formula, symmetry, case, functional, volume [Å³/atom], experiment
La2Ir2Pt2P3, I-4m2, -, r²SCAN, 18.3, -
MnGeO3, Pbca, -, rev-vdW-DF2, 12.3, volume 12.20 Å³/atom (diffraction)
ZrS2 (zirconium disulphide), R-3m, 2 GPa, rev-vdW-DF2, 21.9, -
Zr2Pd2InP, I-42d, -, mBEEF, 19.5, -